TiNiCuZn [F-43m] by DFT (r2SCAN) => partial DOS of Ti 3d states at E<sub>F</sub> per eV and Ti atom 1.69, partial DOS of Ni 3d states at E<sub>F</sub> per eV and Ni atom 0.64, partial DOS of Cu 3d states at E<sub>F</sub> per eV and Cu atom 0.23, partial DOS of Zn 3d states at E<sub>F</sub> per eV and Zn atom 0.014
Hg<sub>3</sub>STe<sub>4</sub>Zn<sub>2</sub> [#8] by Stillinger-Weber (force field) => modulus of rigidity (Hill average) 17.36 GPa, Young's modulus (Voigt–Reuss–Hill average) 46.75 GPa, Γ-point frequency of the computational cell's topmost phonon branch 392.2 cm-1, Hill-averaged Poisson ratio 0.346, v<sub>L</sub> (polycrystal) 3.212 km/s, transverse sound velocity v<sub>t</sub> of the polycrystalline aggregate 1.557 km/s
AgGaSeTe [#9] by r2SCAN and r2SCAN+rVV10 (remark: signs depend on the cell's orientation) => r42 (ionic) -0.66 pm/V, r51 (ionic) 0.77 pm/V, r23 (ionic) -0.27 pm/V, r13 (ionic) 0.27 pm/V, r53 (ionic) 0.35 pm/V, r31 (ionic) -0.14 pm/V
Al<sub>3</sub>AsBPSb<sub>2</sub> [#38] by PET-OMAD-S (machine-learned potential) (remark: doubtful: the cell is unstable against strain in DFT) => elastic-constant Debye temperature T<sub>D</sub> 328.1 K
Fe<sub>6</sub>O<sub>12</sub>W (0001) [#148] by DFT (r2SCAN) => surface energy 0.60 J m-2
WTeS/PtSeS bilayer by r2SCAN+rVV10 with HSE06 band edges => E<sub>c</sub>(WTeS) - E<sub>c</sub>(PtSeS) 0.214 eV
Al<sub>5</sub>MgRh [#123] by DFT (r2SCAN) => C<sub>abs</sub>/V of a small sphere in water (400–700 nm) 11 μm²/μm³, C<sub>abs</sub>/V of a small sphere in water (700–1350 nm) 3.1 μm²/μm³
CaMnSbO6 [P-31c] by r2SCAN+U (remark: may be too low, without LO-TO splitting) => ω<sub>max</sub> 665 cm-1
Br<sub>6</sub>HgRb<sub>4</sub> [#167] by r2SCAN+rVV10 => energy above the hull (EAH) 0.0 meV atom⁻¹, cohesive energy of the solid 2.79 eV atom⁻¹, ρ<sub>calc</sub> 4.33 g/cm^3, formation energy with SOC -1.612 eV atom⁻¹
F<sub>6</sub>HgTc [#12] by hybrid DFT (HSE06) => calculated direct gap E<sub>g</sub>^dir 3.41 eV
Ga<sub>4</sub>IrPd<sub>2</sub>Sr [#166] by DFT (r2SCAN) => partial DOS of Sr 4d states at E<sub>F</sub> per eV and Sr atom 0.43, partial DOS of Ir 5d states at E<sub>F</sub> per eV and Ir atom 0.67, partial DOS of Pd 4d states at E<sub>F</sub> per eV and Pd atom 0.30, partial DOS of Ga 4s states at E<sub>F</sub> per eV and Ga atom 0.079, partial DOS of Ga 4p states at E<sub>F</sub> per eV and Ga atom 0.35
Cr<sub>5</sub>HfP<sub>3</sub> [#11] by DFT (r2SCAN) => 44 component of the elastic stiffness tensor in Voigt notation 100 GPa, 55 component of the elastic stiffness tensor in Voigt notation 94.8 GPa, 66 component of the elastic stiffness tensor in Voigt notation 84.9 GPa, 15 component of the elastic stiffness tensor in Voigt notation 1.6 GPa, 25 component of the elastic stiffness tensor in Voigt notation 1.1 GPa, 35 component of the elastic stiffness tensor in Voigt notation -1.4 GPa
Ta4BS5 [C2/m] by DFT (r2SCAN) => resistivity–mean free path product along the worst axis 196 ×10⁻¹⁶ Ω m²
NaO<sub>2</sub>Y [#141] by DFT (LDA) => cell volume per atom 13.0 A^3/atom [experimental value: NaO2Y (C2/c): volume = 13.62 Å³/atom (diffraction)]
Ga<sub>2</sub>Ir<sub>2</sub>La [#129], neutral iridium-site vacancy (4-fold site), 30-atom supercell, referenced to the pure elements by optPBE-vdW (remark: doubtful: it includes the strain energy of another functional's geometry) => defect formation energy 1.24 eV
GaPd<sub>5</sub>Sc [#123] by DFT (r2SCAN) => bare conduction-electron plasma energy E<sub>p</sub> 4.45 eV, lowest principal unscreened plasma frequency 4.39 eV, lowest plasmon excitation energy 9.13 eV, α<sub>s</sub> (opaque sample) 46 %, luminous transmittance T<sub>lum</sub> for a 10 nm thin film 15 %, spectral extent of optical hyperbolicity 0.00 eV